DFT results

crystal  space group  system  functional  remark  top zone-centre optical mode [cm-1]  observed
orthorhombic Lu2GeO5  #62  -  r2SCAN  without LO-TO splitting  832  -
GaAl4PSb4  R3m  -  PBEsol  without LO-TO splitting  414  -
InB3N4  R3m  -  PET-OMAD-S (machine-learned potential)  without LO-TO splitting  1195  -
Ba2Zn2Ge  C2/c  -  PET-OMAD-S (machine-learned potential)  doubtful: it relaxed to a cell whose proportions differ from the given one's by over 8%; without LO-TO splitting  166  -
rhombohedral MoTiCN  #160  at 7.5 GPa  r2SCAN  without LO-TO splitting  701  -
LiRh2In  Fm-3m  -  PBEsol  without LO-TO splitting  388  -
MgZnSe2  Pmn21  -  r2SCAN+rVV10  without LO-TO splitting  304  -
calcite calcium carbonate  -  -  r2SCAN  without LO-TO splitting  1443  CaCO3 (calcite, R-3c): highest zone-centre phonon = 1440 cm⁻¹ (powder, film, micro-Raman)
rhombohedral ordered Cd0.6Hg0.4Se  #160  -0.5% biaxial strain in the (10-10) plane  PBEsol  without LO-TO splitting  190  -
rocksalt indium(III) nitride  -  -3% uniaxial strain along [110]  r2SCAN  without LO-TO splitting  334  InN (F-43m): highest zone-centre phonon = 457 cm⁻¹ (film, Raman scattering)
AgAlSiTe4  I-4  -  r2SCAN  without LO-TO splitting  357  -
tetragonal BaAgSeF  #129  -  r2SCAN  without LO-TO splitting  268  -
triclinic K6CuSi2O8  #2  -  r2SCAN  without LO-TO splitting  942  -
rhombohedral Sc2SiTe  #160  -  PET-MAD-S 1.6 (machine-learned potential)  without LO-TO splitting  323  -
tetragonal LuSbTe  #139  -  MACE-MPA-0 (machine-learned potential)  without LO-TO splitting  112  -
monoclinic Mg6Hf2ZrIn3  #12  -  r2SCAN  without LO-TO splitting  293  -